Simulation summary

Crystal; Space group; Theory; Remark; Result; lab value
CsLi2PuBr6; R3; r²SCAN+rVV10; -; "computed minimum direct energy gap 1.06 eV; computed E_g (with SOC) 0.92 eV"; -
CsPdCr2O8; P-3; HSE06; -; computed minimum direct energy gap 1.82 eV; -
AsCsRb2; P6_3/mmc, hexagonal; HSE06; -; "computed minimum direct energy gap 0.51 eV; computed E_g (with SOC) 0.31 eV; computed smallest same-k valence-to-conduction gap with SOC 0.50 eV"; -
ISmTe; Pmmn, orthorhombic; r²SCAN+rVV10; 4f levels left out; "computed minimum direct energy gap 1.70 eV; computed E_g (with SOC) 1.42 eV; computed smallest same-k valence-to-conduction gap with SOC 1.43 eV"; -
Ce2CoRaS5; I4/mcm, tetragonal; r2SCAN; -; "computed minimum direct energy gap 0.30 eV; computed E_g (with SOC) 0.28 eV"; -
BrGdS; Pmmn, orthorhombic; HSE06; -; computed minimum direct energy gap 3.79 eV; -
Mn2O6Sr3; R-3c, rhombohedral; HSE06; -; computed minimum direct energy gap 3.31 eV; -
DyErSe2Br2; Pmm2; HSE06; 4f levels left out; computed minimum direct energy gap 3.16 eV; -
Fr3H7Os; Fmm2, orthorhombic; HSE06; -; "computed minimum direct energy gap 2.96 eV; computed E_g (with SOC) 2.84 eV; computed smallest same-k valence-to-conduction gap with SOC 2.84 eV"; -
Ba3GdS6Ti; R-3c, rhombohedral; HSE06; -; computed minimum direct energy gap 2.11 eV; -
AuFeO3; C2/m, monoclinic; HSE06; -; "computed minimum direct energy gap 1.98 eV; computed E_g (with SOC) 1.99 eV"; -
AsCuGa2Se2; I-4m2, tetragonal; HSE06; -; computed minimum direct energy gap 0.94 eV; -
AlIn3N4; Cm, monoclinic; GW (G₀W₀@r²SCAN); -; "computed minimum direct energy gap 1.46 eV; quasi-particle pole strength at the valence band top 0.75; spectral weight of the quasiparticle peak at the CBM 0.79; computed E_g (with SOC) 1.46 eV; computed smallest same-k valence-to-conduction gap with SOC 1.46 eV"; -
AlGaNiO4; Imma, orthorhombic; GW (G₀W₀@r²SCAN); -; "computed minimum direct energy gap 3.80 eV; computed E_g (with SOC) 3.79 eV; quasi-particle pole strength at the valence band top 0.71; spectral weight of the quasiparticle peak at the CBM 0.83"; -
Li2S4SbSm; P2/m, monoclinic; HSE06; 4f levels left out; "computed minimum direct energy gap 2.44 eV; computed E_g (with SOC) 1.86 eV; computed smallest same-k valence-to-conduction gap with SOC 2.39 eV"; -
GaHgSbTe; R3m, rhombohedral; HSE06; -; computed minimum direct energy gap 0.23 eV; -
rhombohedral Br3CsGe; R3m, rhombohedral; r²SCAN-L; -; computed minimum direct energy gap 1.51 eV; -
HfO4Ti; Cmmm, orthorhombic; GW (G₀W₀@r²SCAN); -; "computed minimum direct energy gap 4.06 eV; quasi-particle pole strength at the valence band top 0.74; spectral weight of the quasiparticle peak at the CBM 0.74; computed E_g (with SOC) 3.96 eV; computed smallest same-k valence-to-conduction gap with SOC 4.06 eV"; HfO4Ti (orthorhombic, Pbcn): optical gap = 3.42 eV (film, as deposited, indirect allowed transition, XPS Hf:Ti 0.48:0.52, optical absorption)
Br6Ge2Mn; C2/m, monoclinic; HSE06; -; computed minimum direct energy gap 3.33 eV; -
BiF10Nb; P-1, triclinic; HSE06; -; "computed minimum direct energy gap 4.94 eV; computed E_g (with SOC) 4.99 eV; computed smallest same-k valence-to-conduction gap with SOC 4.99 eV"; -
AlFe2O4; P4_122, tetragonal; HSE06; -; computed minimum direct energy gap 2.80 eV; -
Ba2CaF8; Cm; HSE06; -; computed minimum direct energy gap 3.09 eV; -
EuSi(PO4)2; C2/m; HSE06; -; computed minimum direct energy gap 3.82 eV; -
AgS2Sc; R-3m, rhombohedral; HSE06; -; "computed minimum direct energy gap 2.93 eV; computed E_g (with SOC) 2.45 eV"; -
BaBr6In2Pb; R3, rhombohedral; HSE06; -; "computed minimum direct energy gap 2.81 eV; computed E_g (with SOC) 2.51 eV; computed smallest same-k valence-to-conduction gap with SOC 2.53 eV"; -
F7OV3; C222_1, orthorhombic; HSE06; -; computed minimum direct energy gap 2.72 eV; -
chalcopyrite AgGaS2; -; GW (G₀W₀@r²SCAN); -; "computed minimum direct energy gap 2.35 eV; quasi-particle pole strength at the valence band top 0.77; spectral weight of the quasiparticle peak at the CBM 0.80; computed E_g (with SOC) 2.34 eV; computed smallest same-k valence-to-conduction gap with SOC 2.34 eV"; band gap = 2.56 eV, band gap = 2.7 eV (77 K, photoluminescence excitation)
Ac2FeNpO8; P-1; HSE06; -; "computed minimum direct energy gap 2.29 eV; computed E_g (with SOC) 2.13 eV"; -
Br6Ce2Rb; C2/c, monoclinic; HSE06; -; computed minimum direct energy gap 0.95 eV; -
KLa2NbO6; C2/m, monoclinic; HSE06; -; computed minimum direct energy gap 5.27 eV; -
CsBSe3; P21/c; HSE06; -; "computed minimum direct energy gap 2.76 eV; computed E_g (with SOC) 2.64 eV"; -
CrRb3S6Sc2; C2/m, monoclinic; HSE06; -; computed minimum direct energy gap 2.81 eV; -